Simulation summary

When the (001) face of AuGa5Ti6 (space group No. 71) (d_slab = 5.9 Å) is calculated with r2SCAN, the work function is 4.04 eV. We ran r2SCAN on Mg2Pd3Sn (space group No. 166) and found that its permittivity at 633 nm (ε1) is -11 and its permittivity at 633 nm (ε2) is 17. Measurements on unstrained CdS (P63mc) find a band gap of 2.42 eV (bulk). When wurtzite CdS (-1.5% strain along the [1-100] axis, no transverse cell relaxation) is calculated with HSE06, the calculated smallest direct gap is 1.983 eV. We ran r2SCAN on GaSiTi2 (space group No. 38) and found that its absorption of a small sphere in water (400 to 700 nm) is 15 μm²/μm³ and its absorption of a small sphere in water (700 to 1350 nm) is 5.3 μm²/μm³. We ran r2SCAN on Bi3Ca3Pt2 (space group No. 63) and found that its density is 9.02 g/cm³, its energy above competing phases is 35 meV/atom, its cohesive energy is 3.91 eV/atom and its states at Fermi level is 0.31 per eV per atom. When the Cu3Al(021) (Pmmn)/BaCu2S2(100) (Pnma) interface is calculated with r²SCAN+rVV10, the shortest distance across is 2.31 Å and the interface dipole is 0.05 eV. When F6Hg3S2Si (space group No. 164) is calculated with r²SCAN+rVV10, the electrons per atom (filled shells, F 2p) is 5.7 and the band centre from the valence band top (filled shells, F 2p) is -1.98 eV. When Ba2TiSiP4 (space group P-4m2) is calculated with r2SCAN, the density is 4.06 g/cm³, the energy above competing phases is 263 meV/atom, the cohesive energy is 4.20 eV/atom and the states at Fermi level is 0.04 per eV per atom. We ran r²SCAN+U on FeO6V2 (space group No. 15) and found that its gap slope with pressure is -31.6 meV/GPa, its calculated gap slope with log volume is 1.95 eV, its calculated least direct gap slope with log volume is 1.98 eV, its log moment slope with log volume is -0.03 and its hydrostatic bulk modulus is 61.5 GPa. We ran r²SCAN+rVV10 on C6H8FeN10O2S2 (space group No. 15) and found that its electrons per atom (filled shells, Fe 3d) is 6.0, its band centre from the Fermi level (filled shells, Fe 3d) is -4.21 eV, its electrons per atom (filled shells, C 2p) is 2.1, its band centre from the Fermi level (filled shells, C 2p) is -6.45 eV, its electrons per atom (filled shells, O 2p) is 5.1 and its band centre from the Fermi level (filled shells, O 2p) is -6.51 eV. When Pt3RhSi4 (space group No. 6) is calculated with r2SCAN, the elastic constant (C46) is -4.1 GPa. We ran r2SCAN on AgBO4Si (space group No. 82) (remark: signs depend on the cell's orientation) and found that its electrons' part of the Pockels coefficient (r51) is 0.12 pm/V, its electrons' part of the Pockels coefficient (r13) is 0.12 pm/V, its electrons' part of the Pockels coefficient (r63) is 0.26 pm/V and its electrons' part of the Pockels coefficient (r41) is 0.27 pm/V. We ran r²SCAN+U on CuLa4O10PtRa2 (space group No. 65) and found that its electrons per atom (filled shells, Pt 5d) is 8.3, its band centre from the valence band top (filled shells, Pt 5d) is -2.47 eV, its electrons per atom (filled shells, O 2p) is 4.9 and its band centre from the valence band top (filled shells, O 2p) is -2.59 eV. We ran HSE06 on GeSb3ScTe7 (space group No. 156) and found that its calculated widest gap near the Fermi level is 0.590 eV and its calculated gap between filled and empty levels is 0.590 eV. We ran r2SCAN on YPd2Cu (space group I4/mmm) and found that its field gradient Vzz (Cu) is -6.19 ×10²¹ V/m², its field gradient's asymmetry (Cu) is 0.00, its quadrupole coupling size (Cu) is 32.9 MHz and its highest NQR line (Cu) is 16.5 MHz. When the (1-10) face of BaF6Mo (space group No. 2) (outermost layer F, subsurface F and F) is calculated with r²SCAN+U, the outer atoms move out from slab middle (F) is -0.04 Å. We ran r2SCAN on As2CoNiSr (space group No. 119) and found that its plasma frequency is 4.19 eV, its rms Fermi velocity is 4.85 ×10⁵ m/s, its resistivity times mean free path is 14.7 ×10⁻¹⁶ Ω m², its lowest plasma frequency is 3.59 eV, its highest plasma frequency is 4.45 eV and its resistivity times mean free path along best axis is 13.1 ×10⁻¹⁶ Ω m². In the lab, As2Cu2O7 (C2/c) shows a volume of 12.40 Å³/atom (293 K, diffraction). We ran r2SCAN on β-As2Cu2O7 and found that its volume is 12.3 Å³/atom. We ran PBEsol on AgCo2NiRu2 (space group No. 38) and found that its density of states within about 0.2 eV of the Fermi level is 1.304 states/eV per atom, its spin polarisation near the Fermi level is -21.77 % and its largest spin moment on one atom is 1.350 μB. We ran MACE-MPA-0 (machine-learned potential) on CCrV (space group No. 156) and found that its lowest optical phonon at the zone centre (negative if imaginary) is 238.2 cm⁻¹. When Nb2Ta2Ti3 (space group No. 12) is calculated with r2SCAN, the mean Bader basin volume (Ti) is 12.9 Å³, the mean Bader basin volume (Ta) is 21.9 Å³ and the mean Bader basin volume (Nb) is 20.6 Å³. We ran r²SCAN+rVV10 on Pt2RhTe6 (space group No. 162) and found that its plasma frequency is 4.04 eV, its rms Fermi velocity is 9.52 ×10⁵ m/s, its resistivity times mean free path is 30.0 ×10⁻¹⁶ Ω m², its lowest plasma frequency is 3.24 eV, its highest plasma frequency is 4.39 eV and its resistivity times mean free path along best axis is 25.8 ×10⁻¹⁶ Ω m². When YCoCuSi2 (space group I-4m2) is calculated with r2SCAN, the interband ε2 (0.5 eV) is 31, the interband ε2 (0.75 eV) is 31, the interband ε2 (1 eV) is 25, the interband ε2 (1.25 eV) is 20, the interband ε2 (1.5 eV) is 18 and the interband ε2 (2 eV) is 16. When Ba3Pd2Zn4 (space group No. 12) is calculated with r2SCAN, the absorption of a small sphere in water (400 to 700 nm) is 30 μm²/μm³ and the absorption of a small sphere in water (700 to 1350 nm) is 7.0 μm²/μm³.